Simulation summary

formula	symmetry	case	measured	functional	remark	result
Sr2CrO4Cl	Pbcm	-	-	r²SCAN+U	-	B/G ratio 1.60; longitudinal sound velocity 5.04 km/s; v_t 2.94 km/s; average sound velocity 3.27 km/s; Debye temperature T_D 375 K; minimal lattice thermal conductivity (k_min) 0.91 W/(m K)
rock-salt YTe	Fm-3m	-	-	r²SCAN+rVV10	-	density of states at the Fermi energy 0.56 per eV per atom
Fe2IrI8	Cm	-	-	r²SCAN+U+rVV10	-	Bader volume averaged over Fe sites 14.9 Å3; Bader volume averaged over Ir sites 18.6 Å3; Bader volume averaged over I sites 44.0 Å3
bismuth metasilicate (100) with a molybdenum trioxide (100) overlayer	-	-	-	r²SCAN+rVV10	-	smallest cross-interface atomic separation 2.73 Å
BaCdSn	Cmcm	-	-	LDA	-	density of electronic states g(E) within roughly 0.4 eV on either side of the Fermi level 0.325 states/eV per atom
CuIn	P6/mmm	-	-	r²SCAN	-	density of states at the Fermi energy 0.32 per eV per atom
ScMnInBi3	P4/mbm	-	-	r²SCAN+rVV10	-	net magnetic moment μ 0.00 μB per atom
Cu3VSeS3	R3m	-	-	HSE06	-	theoretical minimum direct band gap 2.28 eV; theoretical fundamental gap including spin–orbit effects 1.90 eV
Sn3Te2S	Immm	-	-	r²SCAN+rVV10	-	volume 29.1 Å³/atom
CaIr2P2	P3_221	(10-11) slab, outermost layer P, subsurface Ir, from the bulk band edges	-	HSE06	-	surface electron affinity χ 4.08 eV
SrGaO(BO3)	Pccn	strontium 3d core state, reference: strontium, in space group 225	-	r²SCAN	-	VBM-referenced binding energy (BE) 131.18 eV; binding energy shift ΔE_B -3.02 eV; core-level binding energy shift due to initial-state effects -5.20 eV; final-state part of the XPS binding energy shift 2.19 eV
YMnGe	Pnma	-	-	r²SCAN	-	Bader volume averaged over Y sites 16.3 Å3; Bader volume averaged over Mn sites 16.9 Å3; Bader volume averaged over Ge sites 26.8 Å3
La2Rh3Zn	R-3m	-	-	r²SCAN	-	modulus of elasticity in shear 35.6 GPa; E 96.9 GPa; Poisson's ratio σ 0.36; density 9.54 g cm⁻³; bulk modulus 114 GPa; universal elastic anisotropy (A_U) 1.3
Be2Ge2As3P	C2	As on P's site, in the growth that favours it most	-	r²SCAN with HSE06 band edges	-	formation energy (E_F = E_g/2) -0.02 eV
alpha-WC	-	-	volume 10.32 Å³/atom (diffraction)	optB86b-vdW	-	volume 10.4 Å³/atom
Cu7Ag	R-3m	-	-	r²SCAN	-	elastic tensor component C11 237 GPa; elastic tensor component C12 116 GPa; elastic tensor component C13 98.9 GPa; elastic tensor component C33 249 GPa; elastic tensor component C44 42.9 GPa; elastic tensor component C14 -24.9 GPa
Y3P2Te	P-3m1	-	-	r²SCAN	-	ε_1 at 633 nm 6.4; ε″(633 nm) 4.1
Mn2VF6	P4_2/mnm	-	-	r²SCAN+U and HSE06	-	band center of the strongest IR absorption 395 cm-1; integrated molar absorption coefficient of the strongest IR band 945 km/mol; total IR intensity 2175 km/mol; largest ω_LO among the polar modes 519 cm-1
MgNi2In2	P2_1/m	-	-	r²SCAN	-	density of states at the Fermi energy 0.55 per eV per atom
TiAlO3	Pnma	+3% [010] uniaxial strain	-	r²SCAN	-	unit cell dimension a 5.142 Å; lattice parameter b 7.314 Å; c lattice constant 4.824 Å; density 4.497 g cm⁻³; nearest-neighbor distance averaged over all atoms 1.918 Å; shortest Ti nearest-neighbour distance 2.035 Å
half-Heusler TiRhSb	-	-	-	r²SCAN with spin–orbit coupling	The undoped crystal's own electrons and holes change the coefficient by 10 μV/K or more up to 10¹⁹ per cm³ at 900 K, and the second set's often at heavier doping and lower temperature too. Those values hang on the gap, and on giving electrons and holes the same relaxation time	thermoelectric power of the undoped crystal at 600 K with density-of-states scattering -282 μV K⁻¹; thermoelectric power of the undoped crystal at 900 K with density-of-states scattering -70 μV K⁻¹
Cu6TaVS8	P-4m2	-	-	r²SCAN	-	ε(0) 6.6
La2Ni6AlSi	C2/m	-	-	r²SCAN	-	La 5d PDOS at E_F (states/eV/La atom) 0.66; La 4f PDOS at E_F (states/eV/La atom) 0.059; Ni 3d PDOS at E_F (states/eV/Ni atom) 0.51; Al 3p PDOS at E_F (states/eV/Al atom) 0.45; Si 3p PDOS at E_F (states/eV/Si atom) 0.54
amorphous Sb44Te56	-	-	-	r²SCAN+rVV10	a learned potential made the glass; its conductivities tend to be high	Cahill-Pohl minimum thermal conductivity at 300 K 0.23 W/(m K); high-T Cahill-Watson-Pohl minimum thermal conductivity 0.24 W/(m K); longitudinal acoustic (LA) sound velocity v_LA 2.23 km/s; shear sound velocity 1.17 km/s
Ca3Ag2Cu	Cmmm	-	-	BEEF-vdW	-	volume 25.7 Å³/atom
Ba2LaF8	I4/mmm	-	-	HSE06	-	theoretical band-gap energy 0.00 eV
Cu4TiS4	I-42m	-	-	r²SCAN	-	compressive thermal stress along a per unit temperature rise in a fixed cell at 300 K 3.3 MPa/K; thermal pressure coefficient along the b axis at 300 K 3.3 MPa/K; ∂P_c/∂T at constant strain at 300 K 2.9 MPa/K
Ba3ZnPu2O9	P-3m1	-	-	r²SCAN	-	ab-plane effective electron mass 20 mₑ
La2Rh4Ga3Al	P-4m2	-	-	r²SCAN	-	principal component of the electric field gradient at the lanthanum site -0.69 ×10²¹ V/m²; quadrupole asymmetry parameter for lanthanum 0.66; absolute value of eQV_zz/h at the lanthanum nucleus 3.42 MHz; highest ν_NQR(La) 0.700 MHz; principal component of the electric field gradient at the aluminum site -0.30 ×10²¹ V/m²; quadrupole asymmetry parameter for aluminum 0.00
Sn2S2SeTe	P3m1	-0.5% [1-100] uniaxial strain	-	rVV10	-	lowest optical-branch frequency at the BZ center (negative for an imaginary mode) 24.29 cm-1
Sr5Al4	C2/m	-	-	r²SCAN	-	elastic tensor component C44 22.0 GPa; elastic tensor component C55 15.0 GPa; elastic tensor component C66 22.5 GPa; elastic tensor component C15 -4.0 GPa; elastic tensor component C25 4.0 GPa; elastic tensor component C35 -12.0 GPa
Cs2UNpS4	P2/m	-	-	r²SCAN+rVV10	-	maximum ρλ over the transport axes 895 ×10⁻¹⁶ Ω m²